DFT results

antifluorite K<sub>2</sub>S; PET-OMAD-S (machine-learned potential); linear CTE α<sub>avg</sub> (300 K): 31.63 ×10⁻⁶ K⁻¹; overall Grueneisen parameter (T = 300 K): 1.541; C<sub>p</sub> at 300 K: 75.60 J/(mol K); 298.15 K entropy: 118.98 J/(mol K) [expt.: heat capacity 18.193 cal/(mol K) (298 K)]
Y3Mg2Tl (space group P-3m1); GGA-PBEsol; linear CTE α<sub>avg</sub> (300 K): 13.66 ×10⁻⁶ K⁻¹; overall Grueneisen parameter (T = 300 K): 1.360; C<sub>p</sub> at 300 K: 149.82 J/(mol K); 298.15 K entropy: 244.32 J/(mol K)
ordered Mg<sub>2</sub>Sn<sub>0.5</sub>Si<sub>0.5</sub> (space group P4/mmm); PET-OMAD-S (machine-learned potential); linear CTE α<sub>avg</sub> (300 K): 17.65 ×10⁻⁶ K⁻¹; overall Grueneisen parameter (T = 300 K): 1.494; C<sub>p</sub> at 300 K: 71.13 J/(mol K); 298.15 K entropy: 92.43 J/(mol K)
rock-salt RbF (space group Fm-3m), at 1 GPa; GGA-PBEsol; linear CTE α<sub>avg</sub> (300 K): 28.17 ×10⁻⁶ K⁻¹; overall Grueneisen parameter (T = 300 K): 1.553; C<sub>p</sub> at 300 K: 49.80 J/(mol K); 298.15 K entropy: 78.36 J/(mol K) [expt.: RbF (Fm-3m) at ambient pressure: Grüneisen parameter 1.43, heat capacity 12.062 cal/(mol K) (298 K), standard entropy 77.7 J/(mol K) (298 K); RbF (NaCl structure, Fm-3m) at ambient pressure: linear thermal expansion coefficient 34 10⁻⁶/K (298 K, dilatometer)]
B1 SrSe; GGA-PBEsol; linear CTE α<sub>avg</sub> (300 K): 14.42 ×10⁻⁶ K⁻¹; overall Grueneisen parameter (T = 300 K): 1.458; C<sub>p</sub> at 300 K: 49.42 J/(mol K); 298.15 K entropy: 81.38 J/(mol K)
ScAlRh<sub>2</sub> (space group P4/mmm); PET-OMAD-S (machine-learned potential); linear CTE α<sub>avg</sub> (300 K): 9.111 ×10⁻⁶ K⁻¹; overall Grueneisen parameter (T = 300 K): 1.744; C<sub>p</sub> at 300 K: 92.64 J/(mol K); 298.15 K entropy: 110.88 J/(mol K)
hawleyite (CdS); PET-OMAD-S (machine-learned potential); linear CTE α<sub>avg</sub> (300 K): 3.529 ×10⁻⁶ K⁻¹; overall Grueneisen parameter (T = 300 K): 0.410; C<sub>p</sub> at 300 K: 46.42 J/(mol K); 298.15 K entropy: 72.90 J/(mol K) [expt.: CdS (greenockite, P63mc): heat capacity 47.29 J/(mol K) (298 K); CdS (phase not stated): linear thermal expansion coefficient 4.2 10⁻⁶/K (polycrystal, 300 K, pressed); CdS (wurtzite, P63mc): Grüneisen parameter -0.8 (low-temperature limit, from thermal expansion), standard entropy 71 J/(mol K) (298 K)]
ordered LaAs<sub>0.5</sub>P<sub>0.5</sub> (space group P4/mmm); GGA-PBEsol; linear CTE α<sub>avg</sub> (300 K): 9.460 ×10⁻⁶ K⁻¹; overall Grueneisen parameter (T = 300 K): 1.477; C<sub>p</sub> at 300 K: 48.30 J/(mol K); 298.15 K entropy: 72.06 J/(mol K)
NbMo (space group Pm-3m); GGA-PBEsol; linear CTE α<sub>avg</sub> (300 K): 5.557 ×10⁻⁶ K⁻¹; overall Grueneisen parameter (T = 300 K): 1.621; C<sub>p</sub> at 300 K: 47.58 J/(mol K); 298.15 K entropy: 58.36 J/(mol K)
rock-salt NaH, at 6 GPa; GGA-PBE; linear CTE α<sub>avg</sub> (300 K): 16.50 ×10⁻⁶ K⁻¹; overall Grueneisen parameter (T = 300 K): 1.011; C<sub>p</sub> at 300 K: 31.18 J/(mol K); 298.15 K entropy: 32.26 J/(mol K) [expt.: NaH (Fm-3m) at ambient pressure: linear thermal expansion coefficient 64 10⁻⁶/K (300 to 673 K), heat capacity 36.39 J/(mol K) (298 K), standard entropy 40 J/(mol K) (298.15 K, evaluated compilation)]
wurtzite AlP; PET-OMAD-S (machine-learned potential); linear CTE α<sub>avg</sub> (300 K): 2.689 ×10⁻⁶ K⁻¹; overall Grueneisen parameter (T = 300 K): 0.395; C<sub>p</sub> at 300 K: 41.52 J/(mol K); 298.15 K entropy: 43.74 J/(mol K) [expt.: AlP (F-43m): heat capacity 42.14 J/(mol K) (300 K, handbook value); AlP (zinc blende, F-43m): linear thermal expansion coefficient 4.5 10⁻⁶/K, standard entropy 47 J/(mol K) (298 K)]
rock-salt KBr (space group Fm-3m); GGA-PBEsol; linear CTE α<sub>avg</sub> (300 K): 39.54 ×10⁻⁶ K⁻¹; overall Grueneisen parameter (T = 300 K): 1.595; C<sub>p</sub> at 300 K: 51.84 J/(mol K); 298.15 K entropy: 96.26 J/(mol K) [expt.: linear thermal expansion coefficient 43 10⁻⁶/K (293 to 333 K), Grüneisen parameter 1.49 (high-temperature limit, thermal expansion data), heat capacity 52.3 J/(mol K) (298 K), standard entropy 95.9 J/(mol K) (cubic, 298 K)]
BeHg3Te4 (space group P-43m); GGA-PBEsol; linear CTE α<sub>avg</sub> (300 K): 7.205 ×10⁻⁶ K⁻¹; overall Grueneisen parameter (T = 300 K): 0.780; C<sub>p</sub> at 300 K: 190.72 J/(mol K); 298.15 K entropy: 371.68 J/(mol K)
rock-salt KCl (space group Fm-3m); LDA; linear CTE α<sub>avg</sub> (300 K): 28.73 ×10⁻⁶ K⁻¹; overall Grueneisen parameter (T = 300 K): 1.512; C<sub>p</sub> at 300 K: 50.06 J/(mol K); 298.15 K entropy: 77.40 J/(mol K) [expt.: linear thermal expansion coefficient 36 10⁻⁶/K (sylvite), Grüneisen parameter 1.6 (298 K, thermal expansion), heat capacity 51.3 J/(mol K) (298 K), standard entropy 19.73 cal/(mol K) (sylvite, 298 K)]
Mg<sub>4</sub>Ag<sub>3</sub>Au (space group Im-3m); PET-OMAD-S (machine-learned potential); linear CTE α<sub>avg</sub> (300 K): 22.26 ×10⁻⁶ K⁻¹; overall Grueneisen parameter (T = 300 K): 2.139; C<sub>p</sub> at 300 K: 197.04 J/(mol K); 298.15 K entropy: 303.76 J/(mol K)
Hf (space group Fm-3m); GGA-PBEsol; linear CTE α<sub>avg</sub> (300 K): 7.527 ×10⁻⁶ K⁻¹; overall Grueneisen parameter (T = 300 K): 1.252; C<sub>p</sub> at 300 K: 25.77 J/(mol K); 298.15 K entropy: 48.37 J/(mol K) [expt.: Hf (P63/mmc): linear thermal expansion coefficient 6 10⁻⁶/K (97.0 wt% Hf), Grüneisen parameter 0.98; Hf (hcp, P63/mmc): heat capacity 26.2 J/(mol K) (298 K); Hf (hexagonal, P63/mmc): standard entropy 10.41 cal/(mol K) (298 K)]
Mg<sub>2</sub>Si (space group Fm-3m); LDA; linear CTE α<sub>avg</sub> (300 K): 13.59 ×10⁻⁶ K⁻¹; overall Grueneisen parameter (T = 300 K): 1.341; C<sub>p</sub> at 300 K: 68.31 J/(mol K); 298.15 K entropy: 75.45 J/(mol K) [expt.: linear thermal expansion coefficient 14.8 10⁻⁶/K (CaF2 type), Grüneisen parameter 1.32 (high-temperature value, thermal expansion), heat capacity 67.84 J/(mol K) (C1, 298 K), standard entropy 75.77 J/(mol K) (C1, 298 K)]
LiCu<sub>3</sub> (space group Pm-3m); PET-OMAD-S (machine-learned potential); linear CTE α<sub>avg</sub> (300 K): 17.96 ×10⁻⁶ K⁻¹; overall Grueneisen parameter (T = 300 K): 1.753; C<sub>p</sub> at 300 K: 91.60 J/(mol K); 298.15 K entropy: 113.92 J/(mol K)
rock-salt PbTe (space group Fm-3m); LDA; linear CTE α<sub>avg</sub> (300 K): 16.81 ×10⁻⁶ K⁻¹; C<sub>p</sub> at 300 K: 50.82 J/(mol K); 298.15 K entropy: 107.34 J/(mol K) [expt.: linear thermal expansion coefficient 20 10⁻⁶/K (rock-salt, 300 K), heat capacity 50.7 J/(mol K) (NaCl type, 300 K), standard entropy 110 J/(mol K) (298 K)]
MgTe (space group Cmc2<sub>1</sub>); GGA-PBEsol; linear CTE α<sub>avg</sub> (300 K): 2.637 ×10⁻⁶ K⁻¹; overall Grueneisen parameter (T = 300 K): 0.247; C<sub>p</sub> at 300 K: 47.00 J/(mol K); 298.15 K entropy: 78.46 J/(mol K) [expt.: MgTe (phase not stated): standard entropy 74.5 J/(mol K) (298 K)]
BeZn<sub>3</sub>Te<sub>4</sub> (space group P-43m); PET-OMAD-S (machine-learned potential); linear CTE α<sub>avg</sub> (300 K): 6.628 ×10⁻⁶ K⁻¹; overall Grueneisen parameter (T = 300 K): 0.703; C<sub>p</sub> at 300 K: 186.72 J/(mol K); 298.15 K entropy: 295.68 J/(mol K)
cubic BAs; GGA-PBEsol; linear CTE α<sub>avg</sub> (300 K): 3.895 ×10⁻⁶ K⁻¹; overall Grueneisen parameter (T = 300 K): 0.789; C<sub>p</sub> at 300 K: 34.36 J/(mol K); 298.15 K entropy: 31.26 J/(mol K) [expt.: linear thermal expansion coefficient 4.2 10⁻⁶/K (cubic), Grüneisen parameter 0.82 (295 K, from measured expansion), heat capacity 34.98 J/(mol K) (300 K, handbook value), standard entropy 31.5 J/(mol K) (298 K)]
CoNiSi<sub>4</sub> (space group P4/mmm); PET-OMAD-S (machine-learned potential); linear CTE α<sub>avg</sub> (300 K): 8.984 ×10⁻⁶ K⁻¹; overall Grueneisen parameter (T = 300 K): 1.691; C<sub>p</sub> at 300 K: 127.08 J/(mol K); 298.15 K entropy: 116.04 J/(mol K)
K8TeSe3 (space group Pm-3m); PET-OMAD-S (machine-learned potential); linear CTE α<sub>avg</sub> (300 K): 36.09 ×10⁻⁶ K⁻¹; overall Grueneisen parameter (T = 300 K): 1.689; C<sub>p</sub> at 300 K: 309.6 J/(mol K); 298.15 K entropy: 550.0 J/(mol K)
ordered Rb<sub>0.25</sub>K<sub>0.75</sub>F (space group Pm-3m); GGA-PBEsol; linear CTE α<sub>avg</sub> (300 K): 33.97 ×10⁻⁶ K⁻¹; overall Grueneisen parameter (T = 300 K): 1.649; C<sub>p</sub> at 300 K: 49.92 J/(mol K); 298.15 K entropy: 71.06 J/(mol K)
InP; PET-OMAD-S (machine-learned potential); linear CTE α<sub>avg</sub> (300 K): 3.798 ×10⁻⁶ K⁻¹; overall Grueneisen parameter (T = 300 K): 0.493; C<sub>p</sub> at 300 K: 45.28 J/(mol K); 298.15 K entropy: 64.36 J/(mol K) [expt.: linear thermal expansion coefficient 4.6 10⁻⁶/K (300 K), Grüneisen parameter 0.6 (high-temperature value, thermal expansion), heat capacity 45.44 J/(mol K) (cubic), standard entropy 59.8 J/(mol K) (298 K)]
CdO (space group Fm-3m); PET-OMAD-S (machine-learned potential); linear CTE α<sub>avg</sub> (300 K): 12.97 ×10⁻⁶ K⁻¹; overall Grueneisen parameter (T = 300 K): 1.879; C<sub>p</sub> at 300 K: 45.72 J/(mol K); 298.15 K entropy: 57.76 J/(mol K) [expt.: linear thermal expansion coefficient 14.33 10⁻⁶/K (305 to 1005 K), heat capacity 43.4 J/(mol K) (298.15 K, evaluated compilation), standard entropy 54.8 J/(mol K) (298.15 K, evaluated compilation)]
BaMg<sub>2</sub>Sb<sub>2</sub> (space group C2/m); PET-OMAD-S (machine-learned potential); linear CTE α<sub>avg</sub> (300 K): 13.72 ×10⁻⁶ K⁻¹; overall Grueneisen parameter (T = 300 K): 1.218; C<sub>p</sub> at 300 K: 121.30 J/(mol K); 298.15 K entropy: 198.60 J/(mol K)
Mg<sub>3</sub>Sb<sub>2</sub> (space group C2/m); PET-OMAD-S (machine-learned potential); linear CTE α<sub>avg</sub> (300 K): 16.76 ×10⁻⁶ K⁻¹; overall Grueneisen parameter (T = 300 K): 1.468; C<sub>p</sub> at 300 K: 121.00 J/(mol K); 298.15 K entropy: 188.65 J/(mol K) [expt.: Mg3Sb2 (P-3m1): linear thermal expansion coefficient 22.3 10⁻⁶/K (polycrystal, 300 to 773 K, dilatometry), heat capacity 120 J/(mol K) (290 to 373 K), standard entropy 136.7 J/(mol K) (298 K)]
PtAu (space group P4/mmm); PET-OMAD-S (machine-learned potential); linear CTE α<sub>avg</sub> (300 K): 11.25 ×10⁻⁶ K⁻¹; overall Grueneisen parameter (T = 300 K): 2.894; C<sub>p</sub> at 300 K: 50.04 J/(mol K); 298.15 K entropy: 85.52 J/(mol K)
rock-salt SrS (space group Fm-3m), at 1 GPa; GGA-PBEsol; linear CTE α<sub>avg</sub> (300 K): 12.17 ×10⁻⁶ K⁻¹; overall Grueneisen parameter (T = 300 K): 1.409; C<sub>p</sub> at 300 K: 47.86 J/(mol K); 298.15 K entropy: 66.68 J/(mol K) [expt.: SrS (Fm-3m) at ambient pressure: heat capacity 48.7 J/(mol K) (298.15 K, evaluated compilation), standard entropy 68.2 J/(mol K) (298.15 K, evaluated compilation); SrS (rock salt, Fm-3m) at ambient pressure: linear thermal expansion coefficient 14 10⁻⁶/K (298 K)]
Cu; GGA-PBEsol; linear CTE α<sub>avg</sub> (300 K): 14.07 ×10⁻⁶ K⁻¹; overall Grueneisen parameter (T = 300 K): 2.024; C<sub>p</sub> at 300 K: 24.23 J/(mol K); 298.15 K entropy: 31.24 J/(mol K) [expt.: linear thermal expansion coefficient 17 10⁻⁶/K (cubic, 298 K), Grüneisen parameter 1.96 (derived from expansion, compressibility and heat capacity), heat capacity 24.7 J/(mol K) (average value), standard entropy 33.3 J/(mol K) (fcc, 298 K)]